NiBe (B2 (CsCl type), Pm-3m, 2 atoms per cell) by measurement -> volume of the conventional unit cell 17.64 Å³
H8AuC2S2BrN4 (C2/c, Z = 4, diffraction) by measurement -> volume of the conventional unit cell 931.3 Å³